Calculated properties

Q: What does DFT-r2SCAN give for Ti2O3(OH)2·2H2O (C2/m)?
A: The density is 2.66 g/cm³, the energy above competing phases is 40 meV/atom and the cohesive energy is 4.80 eV/atom.

In experiments on KTe (P63/mmc), the volume is 42.70 Å³/atom (diffraction).
Q: What does DFT-r2SCAN give for KTe (P63/mmc)?
A: The volume is 42.1 Å³ per atom.

Q: What does r2SCAN+rVV10 give for the strontium thorium carbide Sr2ThC6 (I4/mmm)?
A: The density is 5.21 g/cm³, the energy above competing phases is 84 meV/atom, the cohesive energy is 6.43 eV/atom and the states at Fermi level is 0.22 per eV per atom.

Task: estimate the DFT-r2SCAN result for RbAuUNTe (P4/nmm) (remark: the magnetic order is undecided).
Answer: largest atomic moment 1.42 μB, magnetisation 0.00 T and size of the spin polarisation at Fermi level 0.0 %

Task: estimate the PBEsol+DMFT at 600 K with a fixed double counting, paramagnetic result for the chromium iron gallium germanide CrFe2GaGe2 (Cmmm) (double counting: fixed, kelvin: 600).
Answer: paramagnet's gap by DMFT 0.0 eV, mass enhancement by DMFT 3.5, electronic heat capacity coefficient γ by DMFT, per formula unit 87.1 mJ/(mol K²), lasting local moment by DMFT 1.7 μB and instantaneous local moment by DMFT 2.57 μB

Q: What does DFT-PBE give for the titanium selenide TiSe2 (I41/amd) (remark: doubtful)?
A: The density of states within about 0.2 eV of the Fermi level is 0.342 states/eV per atom.

Q: What does DFT-r2SCAN give for the potassium magnesium cadmium arsenide KMg2Cd2As3 (R-3m)?
A: The energy of formation is -0.60 eV per atom.

Q: What does DFT-PBE give for Cs4Au7Sn2 (R-3m)?
A: The density is 8.34 g/cm³, the energy above competing phases is -78 meV/atom, the cohesive energy is 2.72 eV/atom and the states at Fermi level is 0.28 per eV per atom.

Task: estimate the DFT-PBE result for AlBP2 (P3m1) (-3% uniaxial strain along [1-100]).
Answer: energy relative to the unstrained cell 8.489 meV/atom and uniaxial stress, positive in tension -5.642 GPa

Q: What does DFT-PBE give for Cr2NiO3 (P-3m1)?
A: The density of states within about 0.4 eV of the Fermi level is 0.682 states/eV per atom, the highest zone-centre vibration of the computed cell is 365.2 cm⁻¹ and the largest spin moment on one atom is 2.681 μB.

Task: estimate the DFT-PBEsol result for Li2CaGeO4 (I-42m) (+4.5% biaxial strain in the (001) plane, other dimensions held).
Answer: energy relative to the unstrained cell 31.03 meV/atom and mean in-plane stress, positive in tension 9.110 GPa

Task: estimate the vdW-DF-cx result for the hafnium platinum silicide HfPtSi (F-43m) (-1.5% biaxial strain in the (111) plane).
Answer: energy relative to the unstrained cell 8.271 meV/atom and mean in-plane stress, positive in tension -4.756 GPa

Q: What does r2SCAN+rVV10 give for Mg(BF4)(HF2) (Cmme)?
A: The net moment is 0.00 μB per atom.

Task: estimate the a test of r2SCAN's magnetic order (no splitting calculated) result for the rubidium manganese oxide RbMnO2 (Pnma).
Answer: mean altermagnetic splitting in HSE06 0.000 eV

Task: estimate the GW (G0W0 from PBEsol) result for calcite-type ScBO3 (R-3c).
Answer: theoretical smallest direct gap 7.066 eV

Measurements on PtTe (R-3m) find a band gap of 0 eV (a metal, no gap).
Task: estimate the DFT-PBEsol result for the platinum telluride PtTe (P42/mmc).
Answer: theoretical band gap 0.00 eV

As measured, BaZnO2 (P3221) has a volume of 16.84 Å³/atom (diffraction).
Q: What does DFT-HSE06 give for the barium zinc oxide BaZnO2 (P3221)?
A: The volume is 16.8 Å³ per atom.

Q: What does PET-OMat-S (machine-learned potential) give for the indium aluminum nitride InAlN2 (P3m1) (P3m1 order with 38% unlike pairs)?
A: The energy relative to the P3m1 order with 25% unlike pairs is 0.143 meV/atom.

Task: estimate the DFT-PBEsol result for CdO (Fm-3m) (-0.75% biaxial strain in the (111) plane).
Answer: lowest optical phonon at the zone centre (negative if imaginary) 256.7 cm⁻¹

Task: estimate the DFT-HSE06 result for the cesium rubidium potassium sulfide CsRb2KS4 (C2).
Answer: theoretical least direct gap 3.20 eV

Q: What does DFT-r2SCAN give for NaB2AsO6 (R-3)?
A: The density is 3.68 g/cm³, the energy above competing phases is 28 meV/atom and the cohesive energy is 5.42 eV/atom.

Q: What does DFT-r2SCAN give for the calcium magnesium nickel boride Ca2MgNi7B2 (R3m)?
A: The energy of formation is -0.08 eV per atom.

Q: What does DFT-PBE give for the terbium niobium oxide Tb4Nb2O11 (P1)?
A: The volume is 13.7 Å³ per atom.

Task: estimate the DFT-r2SCAN result for RbGeH3 (R3m).
Answer: density 2.93 g/cm³, energy above competing phases 36 meV/atom and cohesive energy 2.48 eV/atom